Q: What does PET-OMat-S (machine-learned potential) give for Ca2ZnAs2 [I4/mmm]?
A: The formation enthalpy is -0.83 eV per atom.

When undoped Ga0.25Al0.75As (alloy, F-43m) is measured, the band gap is 2.0 eV (300 K, indirect, Schottky barrier photoresponse).
Q: What does DFT-PBEsol give for a Be substitutional on Ga (BeGa) in GaAl3As4 [P-43m] (1 out of 4)?
A: The computed width of the largest electronic gap close to EF is 1.288 eV and the computed E_gap (HOMO-LUMO) is 0.000 eV.

Measurements on Ti (P63/mmc) find a bulk modulus of 107 GPa (hcp, polycrystal).
Q: What does DFT-PBEsol give for hexagonal close-packed Ti?
A: The bulk modulus is 119 GPa.

Task: estimate the Stillinger-Weber (force field) result for Cd3HgS2Se2 [P3m1] (+1% (0001) biaxial strain).
Answer: energy difference ΔE with respect to the unstrained lattice 1.939 meV per atom and average in-plane stress (σxx + σyy)/2 (tensile > 0) 1.168 GPa

Task: estimate the r2SCAN+rVV10 with independent particles and HSE06's gap, at long wavelengths result for Li2Ge3ON4 [Pca2_1].
Answer: static birefringence Δn (IPA) 0.022 and independent-particle refractive index in the long-wavelength limit 2.04

Experiment gives unstrained Fe2BaP2O8 (R-3) an ordered moment of 5 μB (for Fe, powder neutron diffraction).
Task: estimate the LDA+U result for Fe2BaP2O8 [P-1] (+1.6% [010] uniaxial strain).
Answer: maximum site-projected spin moment 3.631 μ_B

In experiments on Si (Fd-3m), the volume is 20.02 Å³/atom (diffraction).
Q: What does GFN1-xTB (tight binding) give for c-Si?
A: The mean atomic volume is 22.0 Å3/atom.

Q: What does DFT-r2SCAN give for VWC [I-4m2]?
A: The lowest zone-centre optic mode frequency (negative when imaginary) is 117.8 cm^-1.

Task: estimate the r2SCAN+rVV10 result for Cr2SeSCl2 [Pmm2].
Answer: electron density-of-states effective mass 2.33 m₀, minimum directional electron effective mass 0.17 m₀, electron effective mass in the heaviest direction 38.23 m₀, energy of the next band above the CBM at the same k-point, relative to the CBM 0.16 eV, density of states effective mass of holes mdh 1.34 m₀ and hole effective mass in the lightest direction 0.34 m₀

Task: estimate the r2SCAN result for SnS containing 10^17.3 Na atoms/cm³, grown at 600 °C and anion richness 1 (0 = anion-poor, 1 = anion-rich).
Answer: log₁₀ of the free-hole density nh in cm⁻³ 20.24, decimal logarithm of the compensation charge density in cm⁻³ 14.18 and solute supersaturation Δμ -0.706 eV

Task: estimate the DFT-r2SCAN result for Li2MgSiS4 [Pmn21].
Answer: magnetic moment per atom 0.00 μ_B/atom

Q: What does DFT-PBEsol give for B2AsN [P-4m2]?
A: The mean atomic volume is 9.5 Å3/atom.